Compound  Symmetry  Theory  Remark  Result  experimental value
IrFeMg  Imma  r²SCAN  -  largest atomic moment 3.06 μB; magnetisation 0.00 T; size of the spin polarisation at Fermi level 0.00 %; lead of parallel spins over the best other order -106 meV per magnetic atom  -
Hg2V5Nb  P-4m2  r²SCAN  the magnetic order is undecided  largest atomic moment 1.69 μB; magnetisation 0.12 T; size of the spin polarisation at Fermi level 6 %; lead of parallel spins over the best other order -85 meV per magnetic atom  -
Ni2TeS2  P-3  r²SCAN+rVV10  -  largest atomic moment 0.45 μB; magnetisation 0.02 T; size of the spin polarisation at Fermi level 31 %  -
MoBO3  R-3c  HSE  -  largest atomic moment 1.77 μB; magnetisation 0.00 T; lead of parallel spins over the best other order -27 meV per magnetic atom  -
Al2VTi  P4/mmm  r²SCAN  -  largest atomic moment 1.62 μB; magnetisation 0.00 T; size of the spin polarisation at Fermi level 0.00 %; lead of parallel spins over the best other order -98 meV per magnetic atom  -
MnPoO3  Pnma  r²SCAN+U  -  largest atomic moment 4.22 μB; magnetisation 0.00 T; lead of parallel spins over the best other order -27 meV per magnetic atom  -
CoZnSr2O4  Pmc21  r²SCAN+U  -  largest atomic moment 2.41 μB; magnetisation 0.00 T; lead of parallel spins over the best other order -75 meV per magnetic atom  -
Fe4MnSi3  Amm2  r²SCAN  the magnetic order is undecided  largest atomic moment 3.17 μB; magnetisation 1.32 T; size of the spin polarisation at Fermi level 53.7 %; lead of parallel spins over the best other order 1 meV per magnetic atom  Fe4MnSi3 (alloy, P63/mcm): saturation moment per atom 0.9523 μB (20 K, vibrating-sample magnetometry)
DyYbHf  P312  r²SCAN  4f moments left out; the magnetic order is undecided  largest atomic moment 0.24 μB; magnetisation 0.05 T; size of the spin polarisation at Fermi level 6 %; lead of parallel spins over the best other order 0.0 meV per magnetic atom  -
CoY2LiC2  P42/mnm  r²SCAN  -  largest atomic moment 1.50 μB; magnetisation 0.24 T; size of the spin polarisation at Fermi level 33 %; lead of parallel spins over the best other order 6 meV per magnetic atom  -
IrHf7O16  P1  r²SCAN  the magnetic order is undecided  largest atomic moment 0.48 μB; magnetisation 0.04 T; lead of parallel spins over the best other order 0.0 meV per magnetic atom  -
V3K3O8  P-3m1  r²SCAN+U  -  largest atomic moment 1.48 μB; magnetisation 0.00 T; lead of parallel spins over the best other order -4 meV per magnetic atom  -